First-principles data

rVV10 predicts that C<sub>12</sub>H<sub>12</sub>N<sub>2</sub>Te<sub>2</sub> (P-1) (-1.2% strain applied along the [001] axis) has a volume of 11.2 Å³ per atom. As measured, unstrained C12H12N2Te2 (P-1) has a volume of 11.63 Å³/atom (93 K, diffraction).
DFT-r2SCAN gives EuRhGaGe (Pnma) (remark: the magnetic order is undecided) a total magnetic moment per atom of 0.00 μB per atom.
DFT-r2SCAN gives CdB<sub>5</sub>O<sub>7</sub>F<sub>3</sub> (Cmc2<sub>1</sub>) a mean atoms-in-molecules (AIM) charge on Cd of 1.55 e, a mean atoms-in-molecules (AIM) charge on B of 2.45 e, a mean atoms-in-molecules (AIM) charge on O of -1.61 e and a mean atoms-in-molecules (AIM) charge on F of -0.85 e.
DFT-r2SCAN gives S on the P site (site 2 of 5) in In<sub>5</sub>AlP<sub>5</sub>Sb (P3m1) (substitution level 1/15) a unit cell dimension a of 4.223 Å, a lattice constant c of 20.55 Å, a ⟨d<sub>NN</sub>⟩ (dopant site, 4-fold coordination) of 2.625 Å and a relative change in volume per atom of 0.568 %.
DFT-r2SCAN predicts that Hf<sub>3</sub>Pd<sub>4</sub>Sb<sub>4</sub> (I-42m) has a bulk modulus B<sub>0</sub> of 115 GPa.
DFT-r2SCAN predicts that Na4Al3Si3O12I (P-43n) (remark: signs depend on the cell's orientation) has an electrooptic constant r<sub>41</sub> of -0.21 pm/V.
r2SCAN shifted to the HSE06 gap predicts that ZnSc<sub>2</sub>F<sub>8</sub> (C2/m) has a refractive index in the long-wavelength limit of 1.52, a high-frequency relative permittivity of 2.31, a n at 589 nm of 1.53, a long-wavelength refractive-index anisotropy of 0.056, a Δn(589 nm) of 0.058 and an Abbe number of 82.
r2SCAN+rVV10 shifted to the HSE06 gap predicts that CsK2InCl6 (R3) has an ordinary index n<sub>o</sub> at 589 nm (E ⊥ c) of 1.63 and a refractive index for 589 nm light polarised parallel to the c-axis of 1.62.
DFT-r2SCAN gives YSc<sub>3</sub>Rh<sub>2</sub> (Pmc2<sub>1</sub>) a reflectivity at 450 nm of 47 %, a reflectivity at 550 nm of 45 %, a reflectivity at 633 nm of 51 % and a reflectivity at 650 nm of 52 %.
DFT-r2SCAN gives Ag<sub>2</sub>CdSnSe<sub>4</sub> (I-42m) a formation enthalpy of -0.41 eV/atom. In the lab, Ag2CdSnSe4 (orthorhombic, Cmc21) shows a formation enthalpy of -300.8 kJ/mol (298 K, EMF).
r2SCAN+rVV10 gives AlRhCl<sub>6</sub> (C2) an effective mass of holes at 8° to the ab-plane normal of 3.1 mₑ and a hole mass transverse to that direction of 4.2 mₑ.
r2SCAN+rVV10 predicts that Ba2Au2P (C2/m) has an electric field gradient V<sub>zz</sub> at P of -5.34 ×10²¹ V/m².
r2SCAN+rVV10 predicts that TiSe<sub>5</sub> (Cmcm) has a NN Se–Se separation of 2.33 Å and a first-neighbor distance r(Ti–Se) of 2.62 Å.
r2SCAN+rVV10 predicts that Ag<sub>3</sub>Sn(001) deposited on rubidium chloride (100) has a shortest nearest-neighbor distance across the interface of 2.96 Å and a dipole-induced potential shift at the interface of 1.18 eV.
DFT-r2SCAN predicts that the (100) surface of Nb6Ni16Si7 (Fm-3m) (ending in 4 Si over Nb) has a workfunction of 4.68 eV.
DFT-r2SCAN predicts that IrPd<sub>3</sub>Zn<sub>4</sub> (P4/mmm) has a modulus of elasticity in shear of 50.0 GPa, a Young's modulus (Y) of 137 GPa, a Poisson's ratio (μ) of 0.37, a density ρ of 11.6 g/cc, a K of 176 GPa and an A^U of 6.1.
DFT-r2SCAN gives AgScHfS<sub>4</sub> (Imma) a ΔE<sub>hull</sub> of 0.0 meV per atom, an E<sub>coh</sub> of 5.20 eV/atom, a density ρ of 4.98 g/cc and a formation energy per atom including spin-orbit coupling of -1.620 eV/atom.
DFT-r2SCAN gives Y<sub>4</sub>NiPt<sub>3</sub> (Pmm2) a number of electrons in occupied 4d states per Y atom of 2.0, an occupied Y 4d band centre relative to E<sub>F</sub> of -2.53 eV, a number of electrons in occupied 3d states per Ni atom of 8.9, an occupied Ni 3d band centre relative to E<sub>F</sub> of -1.49 eV, a number of electrons in occupied 5d states per Pt atom of 9.0 and an occupied Pt 5d band centre relative to E<sub>F</sub> of -3.54 eV.
DD-r2SCANH gives Cs2GeClBr5 (I4mm) a computed E<sub>g</sub>^dir of 3.718 eV.
r2SCAN with HSE06 band edges predicts that P on the Se site in TlPt<sub>2</sub>Se<sub>3</sub> (P-3m1) has a 0–0 transition energy for electron capture starting from charge state 0 of 0.60 eV, a reorganisation energy λ for electron capture by a centre of charge 0 of 0.17 eV, an average phonon energy for electron capture in charge state 0 of 29 meV, a HR factor S, lower limit (e⁻ capture, charge state 0) of 5.9, a classical activation energy for non-radiative electron capture by a centre of charge 0 of 0.27 eV and a luminescence band maximum for radiative capture of an electron by the defect with charge 0 of 0.43 eV.
PBEsol+D3(BJ) gives cadmium metastannate (R-3c) (remark: doubtful: it includes the strain energy of another functional's geometry) a formation enthalpy of -1.53 eV/atom.
r2SCAN+rVV10 gives a (001)-oriented surface of C<sub>4</sub>H<sub>14</sub>CdCl<sub>4</sub>N<sub>2</sub> (P2<sub>1</sub>/c) (outermost layer H (out of HCl), subsurface Cl (out of HCl) and H) an outward displacement of the outermost H atoms relative to the slab centre of -0.03 Å.
DFT-r2SCAN gives α-lithium nitridovanadate (T = 300 K) a phonon frequency at which cumulative κ<sub>lat</sub> reaches 50% of the total of 109 cm^-1 and a phonon frequency at which cumulative κ<sub>lat</sub> reaches 90% of the total of 374 cm^-1.
DFT-r2SCAN predicts that NpIr<sub>2</sub>P<sub>2</sub> (P4/nmm) has a number of electrons in occupied 6d states per Np atom of 2.6, an occupied Np 6d band centre relative to E<sub>F</sub> of -3.77 eV, a number of electrons in occupied 5f states per Np atom of 4.2, an occupied Np 5f band centre relative to E<sub>F</sub> of -0.79 eV, a number of electrons in occupied 5d states per Ir atom of 7.8 and an occupied Ir 5d band centre relative to E<sub>F</sub> of -3.89 eV.
r2SCAN+rVV10 predicts that Zn(0001) on WC-ended W2C(110) (ζ-Fe2N structure) has a work of separation of 2.66 J m⁻², a work of adhesion (limited to the metal's work of cohesion) of 1.15 J m⁻², a wetting angle θ of 0 deg and a metal–substrate distance of 1.68 Å.
DFT-r2SCAN gives Tm6UO12 (R-3) a bulk modulus B<sub>0</sub> of 158 GPa.
HSE06+SOC gives CdAlSbS (R3m) an intrinsic thermopower at 600 K of -181 μV/K and an intrinsic thermopower at 900 K of -154 μV/K.
r2SCAN with HSE06 band edges gives the O vacancy in Ba<sub>2</sub>Hf<sub>3</sub>O<sub>8</sub> (C2/m) (lattice site 8j, frac. coords. 0.09 0.22 0.89, grown under conditions where the defect forms most readily) a defect formation energy E^f for a mid-gap Fermi level of -0.80 eV.
DFT-r2SCAN predicts that a (110)-oriented surface of Nb<sub>6</sub>MnRh (Pm-3) (outermost layer a half layer of Nb, subsurface 2 Nb and MnRh) has a workfunction of 3.55 eV.
DFT-r2SCAN gives RuIr3O8 (Immm) (-1% biaxial strain in the (100) plane) a density of states within about 0.4 eV of the Fermi energy of 0.453 states/eV per atom, a strain energy of 3.518 meV per atom and a half-trace of the in-plane stress tensor (compression negative) of -4.987 GPa.
r2SCAN+U+rVV10 gives Cs<sub>2</sub>PbFeCl<sub>6</sub> (Immm) a ΔE to next VB (same spin) of 0.13 eV.
DFT-HSE06 predicts that Te on the Al site in AuAlTe<sub>2</sub> (Ibam) has an E(+/0) - E<sub>VBM</sub> of 0.46 eV, an E<sub>CBM</sub> - E(+/0) of 0.94 eV, an E(0/−) - E<sub>VBM</sub> of 0.82 eV and an E<sub>CBM</sub> - E(0/−) of 0.58 eV.